Computed values

## La₃Co₂ScO₉ (space group P-3m1)
r²SCAN+U results
energy offset between the first and second valence bands: 0.00 eV

## Y₃Ni₂Ga₉(031) slab (space group Immm), treated as non-magnetic
r2SCAN results
specific surface energy: 1.23 J m-2

## Mn₄Ni₅Zn (space group P4/mmm)
r2SCAN results
magnetic polarization J: 1.85 T
electron spin polarisation at εF: -23 %

## InB₄P₄Sb (space group I-4)
r2SCAN results
remark: without LO-TO splitting
maximum zone-center phonon frequency (no LO-TO splitting): 704 cm^-1

## Ru₂Rh(0001) slab (space group P-3m1), 12.8-Å-thick slab
PBEsol results
specific surface energy: 2.29 J m-2

## CuAu₅In₂ (space group Pmm2), under biaxial strain of +2% in the (010) plane, other dimensions fixed
WC results
remark: doubtful: the k-mesh, or the interpolation on it, may be too coarse
DOS within ~0.2 eV of EF: 0.322 states/eV per atom

## rock-salt ScS (space group Fm-3m)
r2SCAN results
ΔEf: -2.11 eV per atom
experimental value: formation enthalpy -413 kJ/mol, or -2.14 eV/atom (powder, 298 K, mass-loss Knudsen effusion)

## SrTiP₂O₈ (space group C2/m)
r2SCAN results
minimum optical phonon frequency ω_min at the Γ point (imaginary modes negative): 30.67 cm^-1
orientationally averaged electronic relative permittivity εr,∞: 3.342
directionally averaged long-wavelength refractive index: 1.828

## 2H-tungsten disulfide, nitrogen at an interstitial site, growth conditions most conducive to defect formation
r²SCAN+rVV10 with HSE06 band edges results
ΔHf (EF = E_VBM + Eg/2): 3.42 eV

## Cu₄As (space group I4/m), +2.4% [110] uniaxial strain, lateral dimensions fixed
r2SCAN results
minimum optical phonon frequency ω_min at the Γ point (imaginary modes negative): 101.6 cm^-1

## Pa₂H₂SeS (space group P-3m1)
r2SCAN results
resistivity × MFP, worst axis: 66.3 ×10⁻¹⁶ Ω m²

## Li₂PtO₃ (lithium platinate) (space group C2/m)
PBEsol results
remark: doubtful: two programs disagree under PBEsol
hole effective mass (harmonic mean over directions): 2.317 m₀

## NiCoV₄O₁₂ (space group P1)
r²SCAN+U results
E_hull: 0.0 meV per atom
volumetric mass density: 3.58 g/cm3

## RbSiH3 (space group P21/m)
r2SCAN results
me* (17° from [10−1]): 0.44 m₀
effective mass of electrons along the crystallographic b axis: 0.78 m₀
me* (5° from [101]): 1.4 m₀

## MgIn₂Te₄ (magnesium indium telluride) (space group I-4), p-type transport
HSE06 + spin-orbit coupling results
(PF/τ)_max (300 K): 6.8 ×10¹⁰ W/(m K² s)
(PF/τ)_max (600 K): 20 ×10¹⁰ W/(m K² s)
(PF/τ)_max (900 K): 35 ×10¹⁰ W/(m K² s)

## CsDyS₄ (space group P4/nbm), hydrogen at an interstitial site, growth conditions most conducive to defect formation
r²SCAN+rVV10 with HSE06 band edges results
formation energy at the VBM for charge state +1: 1.36 eV
formation energy at the VBM for charge state -1: 2.04 eV